According to optB88-vdW, ordered In0.5Al0.5Sb (#123) has a formation energy per atom of 0.1 eV/atom. According to r2SCAN, La2Pt3Ga (#69) has an orbital-resolved DOS at EF for La 5d (eV⁻¹ per La atom) of 0.66, an orbital-resolved DOS at EF for La 4f (eV⁻¹ per La atom) of 0.073, an orbital-resolved DOS at EF for Pt 5d (eV⁻¹ per Pt atom) of 0.20, an orbital-resolved DOS at EF for Ga 4s (eV⁻¹ per Ga atom) of 0.038 and an orbital-resolved DOS at EF for Ga 4p (eV⁻¹ per Ga atom) of 0.67. According to a dielectric-dependent hybrid with spin–orbit coupling, the Ag0.5K0.5SbO3/CaSnO3 interface, strained to SrTiO3 (001) (remark: this method failed a lab check: barrier for electrons) has a conduction band discontinuity ΔEc (positive if higher in the second layer) of 2.817 eV. At the HSE06 level, Zn2InSbO6(11-20) (#146) (top layer 2 O, then O, from the bulk band edges) shows a surface electron affinity χ of 5.4 eV. At the r2SCAN level, CaFe2Ga2C (#123) shows an interband ε2 at 0.5 eV of 59, an interband ε2 at 0.75 eV of 40, an interband ε2 at 1 eV of 36, an interband ε2 at 1.25 eV of 22, an interband ε2 at 1.5 eV of 16 and an interband ε2 at 2 eV of 14. At the r2SCAN+rVV10 level, Ag2Hg7P8I6 (C2/m) shows an EFG tensor eigenvalue Vzz for Ag of -3.78 ×10²¹ V/m² and an asymmetry parameter of the electric field gradient at Ag of 0.51. At the r2SCAN+rVV10 with HSE06 band edges level, Zr on Sc's site in ScI3 (R-3) shows a ZPL position for hole capture by a center of charge 0 of 1.92 eV, a dFC (hole capture, initial charge state 0) of 0.42 eV, a mean energy of the phonons coupled to hole capture by a centre of charge 0 of 21 meV, a Huang–Rhys factor S (lower bound, hole capture, q = 0) of 20.3, a classical barrier height Eb for nonradiative h⁺ capture at q = 0 of 1.32 eV and a luminescence band maximum for radiative capture of a hole by the defect with charge 0 of 1.49 eV. According to PBEsol, Zr4MgSn (#97) has a bulk modulus B0 of 96 GPa. At the r2SCAN level, La2Rh4ZnP3 (#115) shows an intraband plasma frequency of 3.12 eV, an rms electron group velocity at EF of 3.62 ×10⁵ m/s, a ρ0 × λ of 20.1 ×10⁻¹⁶ Ω m², a minimum unscreened plasma frequency of 1.80 eV, a plasma frequency along the direction where it is highest of 3.60 eV and a resistivity × MFP along the best axis of 15.3 ×10⁻¹⁶ Ω m². According to r2SCAN, Ti4ZnGa5(130) (#83) has a work function of 4.2 eV. According to r2SCAN, spinel zinc indate(111) (#227) (top layer half a layer of In, then Zn, from the bulk band edges) has a surface ionization energy of 5.8 eV. At the r2SCAN+rVV10 level, ordered Hg0.75Zn0.25Se (#121) shows an EFG tensor eigenvalue Vzz for Zn of 0.00 ×10²¹ V/m², an EFG tensor eigenvalue Vzz for Se of -2.85 ×10²¹ V/m² and an asymmetry parameter of the electric field gradient at Se of 0.26. According to r2SCAN, MnFe4Ru (#216) has an intraband plasma frequency of 3.46 eV, an rms electron group velocity at EF of 2.79 ×10⁵ m/s, a ρ0 × λ of 12.7 ×10⁻¹⁶ Ω m² and a charge-current spin polarization Pj of -23 %. At the r2SCAN level, Zr5BiP2 (#140) shows a mean Zr Bader volume of 17.0 Å3, a mean Bi Bader volume of 31.9 Å3 and a mean P Bader volume of 21.2 Å3. At the AMSET (on r2SCAN's bands) level, InSbS3 (#62) (wavelength: 355, thickness: 2000, diameter: 80, bias: 5, gap: HSE06, bands: semilocal) shows a μn (photodiode) of 30.1 cm² V⁻¹ s⁻¹ and a mobility μp of holes in the photodiode material of 5.2 cm² V⁻¹ s⁻¹. According to r2SCAN, a neutral cobalt vacancy in LaCoGe2 (#63) (Co-rich regime) has a formation energy without structural relaxation of 0.62 eV and a net moment change of 0.6 Bohr magnetons. According to HISS, Ta2TiSi3C6 (P3m1) has a volume per atom of 12 Å³ per atom. At the r2SCAN+rVV10 level, ordered NiTe1.5Se0.5 (#12) (remark: metallic, and in good metals electrons carry most of the heat) shows a bulk-to-shear modulus ratio of 2.18, a longitudinal elastic wave velocity (vl) of 3.45 km s⁻¹, a transverse elastic wave velocity vt of 1.84 km s⁻¹, an average acoustic velocity of 2.06 km s⁻¹, a ΘD of 220 K and a κph,min of 0.51 W/m·K. According to r2SCAN, Nd2MgCu2 (#127) has a volume per atom of 23 Å³ per atom. Experimentally, it has a volume of 23.26 Å³/atom (diffraction). At the r2SCAN+rVV10 level, Y2FeS5 (#139) shows a magnetic moment per atom of 0.0 μB per atom. At the r2SCAN+U+rVV10 level, MnS2O6F2 (manganese(II) fluorosulfate) (#147) shows an EFG tensor eigenvalue Vzz for F of 24.6 ×10²¹ V/m² and an asymmetry parameter of the electric field gradient at F of 0.00. At the r2SCAN level, V2Ru3Ir3 (#6) shows an interband ε2 at 3 eV of 36 and an interband ε2 at 5 eV of 11. At the r2SCAN+rVV10 level, C28H30MnN6O8S2 (#2) shows a convex hull distance ΔE_hull of 219 meV per atom, a cohesive energy (E_coh) of 4.89 eV/atom and a D_calc of 1.53 g/cm3. According to r2SCAN, ScCo2P2 (#139) has a modulus of rigidity (G) of 106 GPa, an elastic modulus of 264 GPa, a Poisson's ratio ν of 0.25, a D_calc of 5.89 g/cm3, a bulk modulus of 177 GPa and an elastic anisotropy (universal index) of 0.05.